Computed values

When Sn3W8Se19 (space group P3, #143) is calculated with r²SCAN, the cell volume per atom is 25 A^3/atom.
We ran MEAM (force field) on MnFe2Co2Ni7 (space group Pmmm, #47) and found that its cell volume per atom is 11 A^3/atom.
We ran HSE06 on BaAgP (space group P63/mmc, #194) and found that its cell volume per atom is 26 A^3/atom. In the lab, it shows a volume of 25.76 Å³/atom (diffraction).
We ran PBE on LiGeBr3 (space group R-3, #148) and found that its cell volume per atom is 28 A^3/atom.
We ran r²SCAN on TiZrC2 (space group I41/amd, #141) and found that its cell volume per atom is 12 A^3/atom.
We ran r²SCAN on Nb4MoTe4 (space group I4/m, #87) and found that its cell volume per atom is 24 A^3/atom.
We ran r²SCAN on FeThTe3 (space group Cmcm, #63) and found that its cell volume per atom is 28 A^3/atom.
We ran r2SCAN+rVV10 on Hf4C2NCl2 (space group P-3m1, #164) and found that its cell volume per atom is 15 A^3/atom.
When rutile iridium oxide (-2.4% biaxial strain in the (001) plane) is calculated with PBE, the cell volume per atom is 10 A^3/atom. In the lab, unstrained IrO2 (P42/mnm) shows a volume of 10.68 Å³/atom (diffraction).
We ran r²SCAN on Mn2SiO4 (space group I-4) and found that its cell volume per atom is 13 A^3/atom. Measurements on Mn2SiO4 (Pnma) find a volume of 11.62 Å³/atom (diffraction).
We ran r²SCAN on RaAg2 (space group Fd-3m) and found that its cell volume per atom is 28 A^3/atom.
We ran r²SCAN on Ta3Mn3C (space group P-31m, #162) and found that its cell volume per atom is 15 A^3/atom.